Computed values

r2SCAN+rVV10 gives RuBrF3 (space group Cmmm) a slope of Eg versus pressure of -55.8 meV/GPa, a computed change in band gap per unit volumetric strain of 0.91 eV, a computed volume deformation potential of the minimum direct band gap of 0.60 eV, a d ln M/d ln V of 0.18 and an inverse volume compressibility of 16.3 GPa. G0W0 from r2SCAN (with r2SCAN's spin-orbit coupling added) predicts that BeBrCl (space group Cmc21) has a computed minimum direct band gap (G0W0+SOC) of 8.47 eV and a computed energy difference between the lowest direct and fundamental quasiparticle gaps (G₀W₀ including spin–orbit coupling) of 0.00 eV. r2SCAN predicts that SrPd3Ag9 (space group C2/m) has a Sr 4d contribution to N(EF) in states per eV per Sr atom of 0.33, a Pd 4d contribution to N(EF) in states per eV per Pd atom of 0.26 and an Ag 4d contribution to N(EF) in states per eV per Ag atom of 0.044. r2SCAN predicts that IrPd4Pt4 (space group I4/mmm, no. 139) has a Bader volume averaged over Ir sites of 15.2 Å^3, a Bader volume averaged over Pd sites of 14.1 Å^3 and a Bader volume averaged over Pt sites of 15.9 Å^3. r2SCAN gives La3Ru2B2N3 (space group I4/mmm) a magnitude of the B quadrupole coupling constant of 1.38 MHz and a position of the highest-frequency peak in the boron NQR spectrum of 0.692 MHz. r2SCAN+rVV10 gives HfI2Br2 (space group P2/c, no. 13) an energy above the ground-state hull of 8 meV/atom, a cohesive energy of the solid of 3.80 eV per atom, a crystallographic density Dx of 5.39 g/cm^3 and a formation enthalpy with spin-orbit coupling of -1.279 eV per atom. PBEsol gives Ir-site Pd (site 1 of 3) in Sr2MgIr4Sb3 (space group C222, no. 21) (1/12 substitution) an electronic DOS in a window of about ±0.4 eV centered on the Fermi energy of 0.542 states/eV per atom. r2SCAN+D3(BJ)-ATM gives NaBC (space group P6_3/mmc, no. 194) (biaxial ε∥ = -1.5%, (0001) plane) (remark: without LO-TO splitting) a highest-frequency Γ mode without LO–TO splitting of 1150 cm⁻¹. r2SCAN+rVV10 with HSE06 band edges predicts that cubic CaS(100)/monoclinic La2Si2O7(001) has a band offset VBM(CaS) − VBM(La2Si2O7) of 2.04 eV and a band offset CBM(CaS) − CBM(La2Si2O7) of -1.52 eV. r2SCAN+rVV10 with HSE06 band edges predicts that tetragonal Pb2ZrTiO6(110) [perovskite (100)] with a cubic BaNbO3(100) overlayer (remark: this method failed a lab check: a barrier's change between two metals on one substrate) has a hole injection barrier of 3.07 eV. r2SCAN predicts that VFe4AlSi2 (space group R-3m) has a valence-band separation Ev1 − Ev2 of 0.00 eV. r2SCAN predicts that Mg6Rh5In (space group Immm) has an average partial charge on magnesium by Bader partitioning of 1.58 e, an average partial charge on rhodium by Bader partitioning of -1.79 e and an average partial charge on indium by Bader partitioning of -0.52 e. PBEsol + spin-orbit coupling gives SrGaSn (space group P6_3/mmc, no. 194) an energy below which phonons contribute half of the electrical resistivity at 77 K of 9.2 meV. r2SCAN with HSE06 band edges predicts that Zn-site vanadium in YZnPO (space group R-3m, no. 166) (in the growth environment that most promotes this defect) has a defect formation energy at the valence band maximum (q = -3) of 6.68 eV. r2SCAN gives La4RuZn (space group C2/c) a ΔEf of -0.21 eV per atom. r2SCAN+rVV10 predicts that BaMo6Te6 (space group P-6, no. 174) has a NN Mo–Mo separation of 2.63 angstrom, a Mo–Te nearest-neighbor distance of 2.81 angstrom and a Ba–Te nearest-neighbor distance of 3.53 angstrom. r2SCAN predicts that LaIrO5 (space group P-1, no. 2) has a cell volume per atom of 14.7 A^3/atom. r2SCAN+rVV10 gives CsZr6CI14 (space group Cmce, no. 64) a Zr–C nearest-neighbor distance of 2.26 angstrom, a Zr–I nearest-neighbor distance of 2.87 angstrom and a Cs–I nearest-neighbor distance of 3.85 angstrom. HSE06 gives Sc on Hf's site in monoclinic HfO2 (space group P21/c) (remark: the host may rearrange around Sc_Hf(+1)) a net magnetic moment of the defect with charge +1 of 2 Bohr magnetons. PET-OMat-S (machine-learned potential) predicts that GaAl2B2As5 (space group R3m, no. 160) has a frequency of the lowest Γ-point optical mode (negative values denote imaginary frequencies) of 51.65 cm⁻¹. a dielectric-dependent hybrid + spin-orbit coupling predicts that the interface of β-AlIn0.5Ga0.5O3 with β-In0.25Ga1.75O3 on a (010) β-Ga2O3 substrate has a band offset CBM(β-In0.25Ga1.75O3) − CBM(β-AlIn0.5Ga0.5O3) of -0.261 eV, a computed bandgap of β-AlIn0.5Ga0.5O3 of 5.138 eV and a computed bandgap of β-In0.25Ga1.75O3 of 4.846 eV. HSE06 gives Ti2TaNbBi2 (space group P4mm, no. 99) (SL with (m, n) = (1, 1)) a ΔEf of -0.03 eV per atom. r2SCAN gives Pd6In5Ga (space group Cmmm, no. 65) an ε2^inter(3 eV) of 9.1 and an ε2^inter(5 eV) of 7.2. r2SCAN predicts that BaPt2Ge2 (space group Cmcm, no. 63) has a computed E_gap with SO coupling of 0.00 eV. r2SCAN+rVV10 predicts that cubic TiW(111) [bcc (111)]/hexagonal BN(0001) has a d_min (film–substrate) of 2.52 angstrom and a dipole potential step across the interface of 1.01 eV. HSEsol gives a neutral vacancy on the Pd sublattice (site 3 of 4) in Pd7Cu4In (space group P-1, no. 2) (24-atom host supercell) an electronic DOS in a window of about ±0.4 eV centered on the Fermi energy of 0.270 states/eV per atom. r2SCAN gives aluminium diboride (space group P6/mmm, no. 191) a C33 of 417.6 GPa, a C44 of 46.91 GPa and a Voigt-Reuss-Hill Poisson ratio ν_VRH of 0.227. HSE06 gives perovskite YRuO3 a computed Eg of 1.79 eV. Experiment gives it a band gap of 0.07 eV (temperature dependence of resistivity). HSE06 predicts that TiPdNi4 (space group F-43m, no. 216) (remark: doubtful: it includes the strain energy of another functional's geometry) has a ΔEf of -0.25 eV per atom. HSE06 predicts that Pb substituting for Ta in TaPd (space group P4/nmm) (1 in 16) has an electronic DOS in a window of about ±0.4 eV centered on the Fermi energy of 0.366 states/eV per atom. r2SCAN+rVV10 gives tetragonal Cu2CdSiTe4(001)/anti-Ruddlesden-Popper Ca4P2O(001) a W_sep of 0.83 J m⁻², a d_min (film–substrate) of 2.23 angstrom and a dipole potential step across the interface of 1.11 eV. r2SCAN+DMFT at 600 K with a fixed double counting, paramagnetic predicts that AcCoNi4 (space group Cmmm, no. 65) (double counting: fixed, bands: r2scan, kelvin: 600) has a DMFT bandgap Eg in the PM phase of 0.0 eV, a largest screened local moment along one axis from paramagnetic DMFT of 0.68 Bohr magnetons and a maximum instantaneous local moment along a single axis (DMFT) of 1.51 Bohr magnetons.